Compound & Space group & Case & Theory & Remark & Result & lab value \\
\hline
Ru$_x$Mn$_{1-x}$Si (x = 0.25) & #198 & random solid solution & DFT (r2SCAN) & - & energy of formation -0.4 eV/atom & - \\
Ti4PdCu & I422 & - & DFT-PBEsol & - & density of states within about 0.2 eV of the Fermi level 1.417 states/eV per atom; energy relative to the P4/mmm structure 119.9 meV/atom & - \\
Al2PSb & I-42d & - & hybrid DFT (HSE06) & - & calculated band gap 1.8 eV & - \\
Mg5Se4S & Immm & electrons & HSE06 + spin-orbit coupling & - & highest power factor over relaxation time (300 K) 7.1 ×10¹⁰ W/(m K² s); highest power factor over relaxation time (600 K) 18 ×10¹⁰ W/(m K² s) & - \\
zinc blende boron arsenide & - & Mo diffusing interstitially, charge state 0 & RPA+ on r²SCAN's orbitals & In r2SCAN the search met a form with two or more host atoms on other elements' sites, 2.7 eV under the path's top; this method missed its lab check & migration barrier (in all three dimensions) 3.55 eV & - \\
Ti2Pd2GaBi & I-42d & - & DFT (r2SCAN) & - & mean electron mass 1.00 m_e & - \\
AgPbPuCl6 & P42nm & - & r²SCAN+rVV10 & - & site moments (Pu) 4.71 μB & - \\
Nb$_4$GeC$_2$Sb & #187 & - & PET-OMAD-S (machine-learned potential) & - & volume 15 Å³/atom & - \\
YPt$_4$Cu & #216 & - & DFT (r2SCAN) & - & field gradient Vzz (Y) 0.00 ×10²¹ V/m²; field gradient Vzz (Cu) 0.00 ×10²¹ V/m² & - \\
AcFeTcO6 & P312 & - & r²SCAN+U shifted to the HSE06 gap & - & refractive index at long wavelengths 2.49; electronic permittivity 6.18; refractive index at 589 nm 2.31; birefringence at long wavelengths 0.264; birefringence at 589 nm 0.394; onset of direct absorption at 1 per μm 1.40 eV & - \\
Ti6ZnGa & Pm-3 & - & DFT (r2SCAN) & - & net moment 0.0 μB/atom & - \\
Hf$_4$TiSe$_5$Te$_5$ & #156 & -0.75% [1-100] uniaxial strain & rev-vdW-DF2 & - & volume 27 Å³/atom & - \\
TlSnVCl$_6$ & #149 & - & hybrid DFT (HSE06) & - & calculated least direct gap 1.76 eV; calculated band gap with spin-orbit coupling 1.72 eV & - \\
LaSc$_4$Ga$_5$ & #123 & - & DFT (r2SCAN) & - & interband ε2 (3 eV) 15; interband ε2 (5 eV) 8.2 & - \\
K$_2$SrSnSeS$_3$ & #9 & - & DFT (r2SCAN) & - & volume 29 Å³/atom & - \\
InCrO$_2$ & #166 & - & r²SCAN+U & - & density 6.53 g/cm³ & - \\
LaAlSe$_3$ & #12 & - & r²SCAN+rVV10 & - & bulk modulus 56 GPa & - \\
CoRu3 & P-6m2 & (0001) surface, ending in Co over Ru and, on the other side, ending in Ru over Ru and Ru & DFT (r2SCAN) & - & mean surface energy 2.40 J/m²; mean tensile surface stress averaged over directions 1.8 N/m & - \\
CaOs$_2$O$_6$ & #162 & - & DFT (r2SCAN) & - & Neel temperature 331 K; mean field temperature 788 K; Curie Weiss temperature -1040 K; magnon bandwidth 159 meV; fastest magnon speed 57 km/s; slowest magnon speed 13 km/s & - \\
marcasite-type osmium diantimonide & - & geometry: r2SCAN & LAK & - & calculated band gap 0.6 eV & band gap = 0.21 eV (powder, 298 K, diffuse reflectance) \\
WTc & P42/mmc & (211) surface & DFT (r2SCAN) & - & work function 4.5 eV & - \\
Ba$_4$ZrTi$_3$O$_{12}$ & #107 & - & hybrid DFT (HSE06) & - & energy of formation -3.3 eV/atom & - \\
AlNb$_2$O$_6$ & #136 & u: 2.0, j: 0.48, double counting: following, bands: r2scan, kelvin: 600 & r²SCAN+DMFT at 600 K with U = 2 eV and J = 0.48 eV & - & magnetic ions' share of the states at the poorer edge of the gap by DMFT, taken as 0 if there is no gap or a wide band sets it 0.00 % & - \\
In$_4$P$_3$Sb & #160 & - & hybrid DFT (HSE06) & - & volume 28 Å³/atom & - \\